{"compound": "Sr4Al6WO16", "space_group": "I-43m", "method": "r²SCAN", "EFG tensor eigenvalue Vzz for Sr [×10²¹ V/m²]": 7.74, "asymmetry parameter η of the Sr EFG tensor": 0.00, "unsigned quadrupole coupling constant (QCC) of Sr [MHz]": 57.1, "highest NQR transition frequency for Sr [MHz]": 9.52, "EFG tensor eigenvalue Vzz for Al [×10²¹ V/m²]": 1.43, "asymmetry parameter η of the Al EFG tensor": 0.00}
{"compound": "CsInGa₂I₈", "space_group": "R3̄", "method": "r2SCAN+rVV10", "energy above hull (E_hull) [meV per atom]": 14, "crystal binding energy relative to isolated atoms [eV atom⁻¹]": 2.55, "theoretical density [g/cm³]": 4.50, "formation enthalpy with spin-orbit coupling [eV atom⁻¹]": -0.776}
{"compound": "Eu/CdSe(101̄0)", "method": "r2SCAN with HSE06 band edges", "remark": "this method failed a lab check: a barrier's change between two contacts on one III–V crystal; this method failed a lab check: a barrier's change between two nitrides or other such compounds on Si or Ge", "Ec − EF at the interface [eV]": -0.724, "EF − Ev at the interface [eV]": 2.14}
{"compound": "In2S3", "space_group": "P61", "method": "HSE", "computed direct band gap [eV]": 2.71, "computed Eg (with SOC) [eV]": 2.71, "experimental value": "In2S3 (β, I41/amd): smallest direct gap 2.0 eV (300 K, optical), band gap 2.0 eV"}
{"compound": "Cmcm NiB(110) on Pnma LaRhO3(001)", "method": "r2SCAN+rVV10 with HSE06 band edges", "remark": "this method failed a lab check: a barrier's change between two metals on one substrate", "Ec − EF at the interface [eV]": 0.649, "EF − Ev at the interface [eV]": 1.50}
{"compound": "TiW₂Si₆", "space_group": "C222", "method": "r²SCAN", "CIE 1976 lightness": 77, "redness (a*)": 0.00, "b*": 1, "C*": 1}
{"compound": "TbCu₂Si₂", "space_group": "I4/mmm", "method": "r²SCAN", "density of states at the Fermi energy [per eV per atom]": 0.23}
{"compound": "BaCuAgO₂", "space_group": "C2/c", "method": "SevenNet-0 (machine-learned potential)", "bulk elastic modulus [GPa]": 60}
{"compound": "Cs₅BaI₆", "space_group": "C2/m", "method": "r2SCAN+rVV10", "DOS at the Fermi level (SOC included) [per eV per atom]": 0.41}
{"compound": "Li₄Yb₃Ge₂N₆", "space_group": "C2/m", "method": "r²SCAN", "Ge 4p orbital occupancy per atom": 1.2, "EF-referenced center of mass of the occupied Ge 4p partial DOS [eV]": -6.40, "N 2p orbital occupancy per atom": 4.3, "EF-referenced center of mass of the occupied N 2p partial DOS [eV]": -4.78}
{"compound": "Ti₂WNi", "space_group": "P4/mmm", "method": "r²SCAN", "DOS at the Fermi level (SOC included) [per eV per atom]": 0.83, "E_coh (SOC) [eV atom⁻¹]": 5.54}
{"compound": "Ba₂₄Bi₁₅TaO₆₄", "space_group": "R3m", "method": "r²SCAN", "magnetic moment per atom [μ_B/atom]": 0.00}
{"compound": "Rb₂Zr₃OF₁₂", "space_group": "R3̄m", "method": "r²SCAN", "computed direct band gap [eV]": 6.23}
{"compound": "C₁₀H₁₀Cl₂HgN₆O₂", "space_group": "P1̄", "method": "LDA", "computed direct gap Eg,dir [eV]": 2.338}
{"compound": "V₁₂AlSb₃", "space_group": "Pmmm", "method": "r²SCAN", "partial DOS of V 3d states at EF per eV and V atom": 1.07, "partial DOS of Al 3p states at EF per eV and Al atom": 0.19, "partial DOS of Sb 5s states at EF per eV and Sb atom": 0.007, "partial DOS of Sb 5p states at EF per eV and Sb atom": 0.056}
{"compound": "AlN", "space_group": "R3m", "system": "uniaxial strain ∥ [0001]: -0.8%", "method": "r²SCAN", "lowest zone-centre optic mode frequency (negative when imaginary) [1/cm]": 146.0, "average κL at 300 K [W/m-K]": 232.5, "lattice thermal conductivity perpendicular to the c axis at 300 K [W/m-K]": 256.7, "directionally averaged lattice thermal conductivity at 300 K without isotope scattering [W/m-K]": 232.8, "experimental value": "unstrained AlN (P63mc): thermal conductivity 180 W/(m K) (ceramic, sintered); unstrained AlN (phase not stated): thermal conductivity 180 W/(m K) (ceramic, sintered with 8% Y2O3, yttrium aluminate second phase)"}
{"compound": "L12 Cu₃Al", "system": "(110) slab, terminated by 2 Cu over CuAl and, on the other side, terminated by CuAl over 2 Cu", "method": "r²SCAN", "γ_avg [J m-2]": 1.81, "mean tensile surface stress averaged over in-plane directions [N/m]": 1.4}
{"compound": "cubic perovskite SrSiO₃", "system": "under 10 GPa pressure", "method": "PET-OMat-S (machine-learned potential)", "atomic volume [Å^3/atom]": 9.6, "experimental value": "SrSiO3 (C2/c) at ambient pressure: volume 14.87 Å³/atom (293 K, diffraction)"}
{"compound": "SrLaCuTe₃", "space_group": "Pnma", "method": "r2SCAN+rVV10", "average Bader charge of Sr [e]": 1.50, "average Bader charge of La [e]": 1.71, "average Bader charge of Cu [e]": 0.14, "average Bader charge of Te [e]": -1.12}
{"compound": "In₅AlP₄Sb₂", "space_group": "Pmm2", "system": "neutral antimony antisite on the indium site (next to 2 P and 2 Sb), 24-atom supercell", "method": "r²SCAN", "mean radial displacement of the defect's first coordination shell (positive outward) [Å]": 0.140, "maximum host-atom displacement Δr_max [Å]": 0.278}
{"compound": "thio-LISICON Li₄GeS₄", "method": "r²SCAN", "computed direct band gap [eV]": 3.04, "experimental value": "band gap 4.13 eV (orthorhombic)"}
{"compound": "CdS", "space_group": "R3m", "system": "ε_biax = +1.5% in the (0001) plane", "method": "r²SCAN", "lowest zone-centre optic mode frequency (negative when imaginary) [1/cm]": 30.55}
{"compound": "Y₂HfP₃", "space_group": "P3̄m1", "method": "r²SCAN", "shortest Hf–P bond length [Å]": 2.67, "shortest Y–P bond length [Å]": 2.79}
{"compound": "Sc₂MnTeO₈", "space_group": "Cmmm", "method": "GW (G₀W₀@r2SCAN)", "computed width of the largest electronic gap close to EF [eV]": 2.484, "computed occupied-unoccupied gap [eV]": 2.484}
{"compound": "K₃Pm₂TmTe₆", "space_group": "C2/m", "method": "r2SCAN+rVV10", "remark": "4f levels left out", "energy above hull (E_hull) [meV per atom]": 3, "theoretical density [g/cm³]": 5.21, "formation enthalpy with spin-orbit coupling [eV atom⁻¹]": -1.642}
{"compound": "FeSbTe", "space_group": "P21/c", "system": "(001) surface", "method": "r²SCAN", "surface energy γ [J m-2]": 0.52}
{"compound": "Sc₅Ni₂Al₃", "space_group": "Cmcm", "method": "phonons alone in r2SCAN, at 300 K", "r2SCAN electron mean free path at 300 K [nm]": 3.3}
{"compound": "danburite (CaSi₂B₂O₈)", "method": "r2SCAN+rVV10", "formation energy from the elements [eV atom⁻¹]": -3.03}
{"compound": "Mn₂C", "space_group": "Pnnm", "system": "(110) slab", "method": "r²SCAN", "electron work function [eV]": 3.90}
{"compound": "La₂Pt₅Ga₃", "space_group": "Ibam", "method": "r²SCAN", "La 5d orbital occupancy per atom": 2.0, "EF-referenced center of mass of the occupied La 5d partial DOS [eV]": -2.93, "La 4f orbital occupancy per atom": 0.2, "EF-referenced center of mass of the occupied La 4f partial DOS [eV]": -2.20, "Pt 5d orbital occupancy per atom": 8.9, "EF-referenced center of mass of the occupied Pt 5d partial DOS [eV]": -3.52}
{"compound": "Pb(PF₆)₂", "space_group": "P4̄m2", "method": "r2SCAN+rVV10", "density of states effective mass for electrons [m_e]": 4.2, "Nc at 300 K [cm^-3]": 2.1e+20, "splitting between the lowest and second-lowest conduction bands [eV]": 0.34, "effective mass of holes [m_e]": 2.3, "valence-band density-of-states effective mass [m_e]": 3.0, "Nv at 300 K [cm^-3]": 1.3e+20}
{"compound": "HfTaAl₂", "space_group": "P4/mmm", "method": "r²SCAN", "average Bader charge of Hf [e]": 0.91, "average Bader charge of Ta [e]": -0.54, "average Bader charge of Al [e]": -0.18}